formula	symmetry	system	theory	remark	result	measured
ScAlTeO6	P-31c	-	DFT (r2SCAN)	-	Al NQCC (absolute value) 1.89 MHz; highest pure quadrupole resonance frequency of aluminum 0.566 MHz; electric field gradient V_zz at Te 2.84 ×10²¹ V/m²; asymmetry parameter of the electric field gradient at Te 0.00; electric field gradient V_zz at O 10.3 ×10²¹ V/m²; asymmetry parameter of the electric field gradient at O 0.70	-
NaBiHf2O6	R3	+3% [11-20] uniaxial strain, lateral dimensions fixed	DFT (r2SCAN)	-	static dielectric constant κ 36.5	-
W5Ti3	Pm	-	hybrid DFT (HSE06)	doubtful: it includes the strain energy of another functional's geometry	enthalpy of formation 0.10 eV atom⁻¹	-
amorphous B0.69Si0.23Ca0.08O1.58	-	-	r²SCAN+rVV10	a learned potential made the glass	longitudinal speed of sound 4.63 km s⁻¹; transverse sound velocity 2.62 km s⁻¹	-
WPd12In3	P4/mmm	-	DFT (r2SCAN)	-	volume 15.7 Å^3/atom	-
Hf4C3S	P6_3/mmc	-	DFT (r2SCAN)	-	DOS at the Fermi level (SOC included) 0.22 per eV per atom; atomisation energy per atom including spin-orbit effects 7.51 eV atom⁻¹	-
AgRuTaO6	P312	-	DFT (r2SCAN)	-	d ln μ/d ln V of the magnetic moment μ -0.07; K 93.1 GPa	-
α-ThSi2	-	-	DFT (r2SCAN)	-	width of the energy window where the principal components of Re ε differ in sign 0.00 eV; C* 8; color coordinate L* 83; color coordinate a* 4; CIE b* 7; plasma energy (minimum over polarisation directions) 5.50 eV	-
Li2AgPb	F-43m	-	DFT (r2SCAN)	-	absorptive part of the interband relative permittivity at 3 eV 15; absorptive part of the interband relative permittivity at 5 eV 5.2	-
Ag4C4N4Te3S	Pm	+4.5% biaxial strain in the (001) plane	DFT (PBEsol)	-	a-axis length 7.757 Å; cell length b 4.683 Å; c-axis lattice parameter 11.72 Å; density ρ 3.711 g/cm^3; mean NN distance 1.616 Å; shortest bond length from Ag to its first coordination sphere 2.167 Å	-
SrCd2O3	Immm	-	DFT (r2SCAN)	without LO-TO splitting	highest Γ-point phonon frequency 560 cm-1	-
In6GaAs7	R3	-	MACE-MPA-0 (machine-learned potential)	-	bulk elastic modulus 53 GPa	-
Ni4PdPt3	P4mm	-	DFT (r2SCAN)	-	saturation magnetization 0.53 T; spin polarization of the density of states at the Fermi level -61 %	-
LaY2ScBi4	P2/m	-	r²SCAN+rVV10	-	modulus of rigidity 34.2 GPa; Young's modulus 85.9 GPa; transverse contraction ratio 0.26; density ρ 7.90 g/cm^3; K 58.8 GPa; Ranganathan–Ostoja-Starzewski anisotropy index 1.3	-
Ag2ClF	Cmce	-	DFT (r2SCAN)	-	CBM effective mass 0.43 mₑ	-
La5B2N6	C2/m	neutral lanthanum-site vacancy (V_La), 4i, frac. coords. 0.31 0 0.18, μ_La at the La-rich limit	DFT (r2SCAN)	-	formation energy E_f 4.46 eV	-
La4RhTe2Se	P2/m	-	r²SCAN+rVV10	-	optical dielectric constant (real part, 633 nm) 5.9; imaginary permittivity ε″ at 633 nm 6.4	-
Ca2Pd2Ge	Fdd2	-	DFT (r2SCAN)	-	elastic tensor component C11 98.4 GPa; elastic tensor component C12 55.5 GPa; elastic tensor component C13 47.2 GPa; elastic tensor component C22 91.8 GPa; elastic tensor component C23 48.2 GPa; elastic tensor component C33 97.7 GPa	-
LiF	Fm-3m	-	HSEsol	-	enthalpy of formation -3.09 eV atom⁻¹	formation enthalpy = -146 kcal/mol, or -3.17 eV/atom (rock salt)
PaHTeS	R3m	-	r²SCAN+SOC	-	valence-band spin-splitting energy 220 meV; spin-orbit-induced spin splitting in the conduction band 110 meV	-
TlSmMo2O8	Pbcn	-	DFT (r2SCAN)	4f levels left out	hull distance 0.0 meV/atom; density ρ 5.71 g/cm^3; formation energy per atom including spin-orbit coupling -2.425 eV atom⁻¹	-
R-3m RbLuO2(10-11) on P42/mnm SnO2(110), fit 2	-	-	r²SCAN+rVV10 with HSE06 band edges	-	hole barrier from RbLuO2 into SnO2 0.623 eV; electron barrier from SnO2 into RbLuO2 2.94 eV	-
Sc2Ni6Ga	C2/m	-	DFT (r2SCAN)	-	average Bader charge of Sc 1.59 e; average Bader charge of Ni -0.52 e; average Bader charge of Ga -0.07 e	-
ErCrO4	I4_122	-	hybrid DFT (HSE06)	4f moments left out	largest absolute integrated magnetization in any Cr atomic sphere 0.79 Bohr magnetons	-
In3Li	Pm-3m	-	DFT (r2SCAN)	-	volume 22.9 Å^3/atom	-
Pd3Au8	C2/m	-	DFT (r2SCAN)	metallic, and in good metals electrons carry most of the heat	B/G ratio 4.58; P-wave velocity V_P 3.51 km s⁻¹; transverse sound velocity 1.44 km s⁻¹; average elastic wave velocity v_m 1.63 km s⁻¹; θ_D 190 K; minimum lattice thermal conductivity 0.54 W/(m K)	-
CuPt-ordered GaAlAs2	-	under 1 GPa pressure	vdW-DF3-opt2	-	volume 22.9 Å^3/atom	-
Sc6IrO12	R-3	at 600 K	DFT (r2SCAN)	-	median mean free path of heat carriers 21 nm; median heat-carrier speed 3.9 km s⁻¹; κ-weighted median phonon relaxation time 4.7 ps	-
Cu2InF8	I422	-	DFT (r2SCAN)	-	ħω_p (intraband, unscreened) 1.06 eV; minimum Drude plasma frequency over polarization directions 0.91 eV; lowest plasmon energy 0.95 eV; width of the transparent window on the high-energy side of the plasmon 1.09 eV; total solar absorptance of an opaque surface 90 %; luminous transmittance T_lum for a 10 nm thin film 92 %	-
AmP2O7	Pca21	-	DFT (r2SCAN)	-	volume 15.7 Å^3/atom	-
ilmenite-type LiNbO3	R-3	-	DFT (r2SCAN)	-	theoretical minimum direct band gap 4.429 eV	LiNbO3 (R3c): smallest direct gap = 4.12 eV (optical absorption)
Pd2AgSb	Fm-3m	-	DFT (r2SCAN)	-	Fermi-level density of states 0.48 per eV per atom	-